Simulation summary

r²SCAN gives FeRh6Ir (space group Fm-3m) a 3d-projected electron count per Fe site in the occupied bands of 6.3, a mean energy of the filled iron 3d states measured from the Fermi level of -3.96 eV, a 4d-projected electron count per Rh site in the occupied bands of 8.2, a mean energy of the filled rhodium 4d states measured from the Fermi level of -3.06 eV, a 5d-projected electron count per Ir site in the occupied bands of 7.8 and a mean energy of the filled iridium 5d states measured from the Fermi level of -3.63 eV.

r²SCAN predicts that LiAcIrO5 (space group C2/c) has an antiferromagnetic-to-paramagnetic transition temperature of 123 K, a T_ord (mean field) of 174 K, a paramagnetic Curie–Weiss temperature of -214 K, an energy width of the spin-wave spectrum of 38 meV and a speed of the fastest magnons of 16 km s⁻¹.

r²SCAN predicts that NaCoZnH6 (space group P312) has a main component Vzz of the EFG tensor at H of 1.06 ×10²¹ V/m², a H quadrupolar asymmetry parameter ηQ of 0.54, a size of the H NMR quadrupolar coupling CQ of 0.074 MHz and a highest nuclear quadrupole resonance frequency of hydrogen of 0.065 MHz.

perturbation theory (r2SCAN) gives CuAu-ordered GaAs0.5P0.5 an ε∞ used in AMSET of 10.3.

HSE06 predicts that ordered CuGa0.5Al0.5O2 (space group Pnnm) has a calculated band gap Eg of 3.03 eV. Experiment gives CuGa0.5Al0.5O2 (alloy, R-3m) a band gap of 2.84 eV (optical absorption).

r²SCAN gives Ta2Nb3Mo2 (space group R-3m) a volume per atom of 17.2 A^3/atom.

r²SCAN predicts that MnNi8 (space group I4/mmm) has a 3d-projected electron count per Mn site in the occupied bands of 5.7, a mean energy of the filled manganese 3d states measured from the Fermi level of -2.58 eV, a 3d-projected electron count per Ni site in the occupied bands of 8.8 and a mean energy of the filled nickel 3d states measured from the Fermi level of -2.23 eV.

r²SCAN predicts that TaRh4Pt7 (space group P-1) has a 5d-projected electron count per Ta site in the occupied bands of 3.7, a mean energy of the filled tantalum 5d states measured from the Fermi level of -3.89 eV, a 4d-projected electron count per Rh site in the occupied bands of 8.2, a mean energy of the filled rhodium 4d states measured from the Fermi level of -2.72 eV, a 5d-projected electron count per Pt site in the occupied bands of 8.9 and a mean energy of the filled platinum 5d states measured from the Fermi level of -3.80 eV.

Boltzmann equation in PET-MAD, on a structure that the potential relaxed and DFT didn't predicts that Ge3SiO8 (space group Pmmm) (temperature: 300, grain: 20) has a direction-averaged lattice thermal conductivity at 300 K from the phonon BTE with a machine-learning interatomic potential of 37.98 W m-1 K-1, a maximum directional lattice thermal conductivity κ_lat at T = 300 K (BTE with MLIP force constants) of 51.96 W m-1 K-1, a smallest eigenvalue of κ_lat (ML potential, phonon BTE, T = 300 K) of 28.47 W m-1 K-1, a κL,max/κL,min at 300 K (MLIP, BTE) of 1.83, a κL,avg (300 K, isotopically pure, BTE, MLIP) of 39.96 W m-1 K-1 and an average phonon linewidth as a percentage of frequency at 300 K from a BTE calculation with a machine learning potential (MLP) of 0.87 %.

r2SCAN+rVV10 gives Rb2CuCl7 (space group I4/mmm) an E_above_hull of 21 meV per atom, a cohesion energy of 2.74 eV per atom and a ρ of 2.96 g/cm^3.

r2SCAN+rVV10 predicts that Cs3Y2PaS6 (space group C2/m) has a main component Vzz of the EFG tensor at Y of 2.02 ×10²¹ V/m² and an Y quadrupolar asymmetry parameter ηQ of 0.02.

HSE06 gives RbK3Au2Bi2 (space group Pm) a calculated band gap Eg of 1.41 eV.

r²SCAN gives Ba3Sn11 (space group Immm) a Drude plasma energy ħΩ_p of 3.84 eV, an rms band velocity at the Fermi level of 6.20 ×10⁵ m/s, a ρ0 × λ of 22.8 ×10⁻¹⁶ Ω m², an ωp,min of 2.82 eV, a maximum plasma energy ħω_p of 4.39 eV and a ρλ product along the best axis of 17.5 ×10⁻¹⁶ Ω m².

r2SCAN+rVV10 predicts that the TiAl3(101)/CaSO4(001) interface has a shortest interatomic distance across the interface of 1.94 Å and an interfacial dipole of 1.22 eV.

r²SCAN predicts that ScCoPt2 (space group P4/mmm) has a size of the Co NMR quadrupolar coupling CQ of 22.1 MHz and a highest nuclear quadrupole resonance frequency of cobalt of 4.73 MHz.

r2SCAN+rVV10 predicts that Ba12RhPt5 (space group C2/m) has an elastic tensor component C46 of -2.1 GPa.

r2SCAN with HSE06 band edges predicts that the O self-interstitial in Li3NbO4 (space group P2/c) has an unpaired-electron count n_unp at a net charge of +3 of 1, an unpaired-electron count n_unp at a net charge of +2 of 2, an unpaired-electron count n_unp at a net charge of +1 of 1, an unpaired-electron count n_unp at a net charge of 0 of 0.00 and an unpaired-electron count n_unp at a net charge of -2 of 0.00.

HSE06 + SOC predicts that holes in ordered In0.75Ga0.25N (space group Cm) has a maximum S²σ/τ at 300 K of 12 ×10¹⁰ W/(m K² s), a maximum S²σ/τ at 600 K of 36 ×10¹⁰ W/(m K² s) and a maximum S²σ/τ at 900 K of 59 ×10¹⁰ W/(m K² s).

r²SCAN predicts that Fe2RhPt (space group Pmmm) has a main component Vzz of the EFG tensor at Fe of -0.81 ×10²¹ V/m², a Fe quadrupolar asymmetry parameter ηQ of 0.13, a main component Vzz of the EFG tensor at Rh of 2.11 ×10²¹ V/m² and a Rh quadrupolar asymmetry parameter ηQ of 0.62.

r2SCAN+U+rVV10 predicts that CuSb6O8(SO4)2 (space group P-1) has a rigidity modulus of 22 GPa and an elastic modulus of 56 GPa.

r²SCAN predicts that Ca4Al2Si2O11 (space group C2) has a maximum phonon frequency of 1142 cm-1, a maximum longitudinal phonon frequency at the Gamma point of 1142 cm-1, a phonon band center of 424 cm-1, a Debye temperature from the first moment of the phonon density of states of 813 K, a largest frequency gap in the phonon band structure of 74 cm-1 and a vibrational energy at 0 K of 78.8 meV per atom.

r2SCAN with HSE06 band edges gives interstitial Zr in Y4Zr3O12 (space group P-1) (in the growth that favours it most) a formation energy E_f of the defect with charge +4 for a Fermi level at the top of the valence band of -12.21 eV, a formation energy E_f of the defect with charge +3 for a Fermi level at the top of the valence band of -8.60 eV, a formation energy E_f of the defect with charge +2 for a Fermi level at the top of the valence band of -4.89 eV, a formation energy E_f of the defect with charge +1 for a Fermi level at the top of the valence band of -0.51 eV, a formation energy E_f of the defect with charge 0 for a Fermi level at the top of the valence band of 4.42 eV and a formation energy E_f of the defect with charge -1 for a Fermi level at the top of the valence band of 9.61 eV.

r2SCAN + SOC gives C8H8ClN3O5Ru (space group P-1) an energy separation of the spin-split valence bands of 0.00 meV, a k-linear spin-splitting coefficient of the valence band of 0.00 eV Å, an energy separation of the spin-split conduction bands of 0.00 meV and a CB spin-splitting coefficient α of 0.00 eV Å.

r²SCAN gives MgHfTe2 (space group P63/mmc) a ρ of 7.656 g/cm^3, a mean distance to the closest neighbouring atom of 2.918 Å, a length of lattice vector a of 4.023 Å, a lattice parameter c of 14.17 Å and an average distance from the Hf site to its 6 nearest neighbors of 2.927 Å.